Computed values

[hybrid DFT (HSE06)] tetragonal Ga2ZnSiN4 [No. 121]: average volume per atom = 10.8 Å^3/atom
[DFT (PBE)] NaBO2 [I-42d]: average volume per atom = 8.7 Å^3/atom [expt.: NaBO2 (R-3c): volume 11.08 Å³/atom (diffraction)]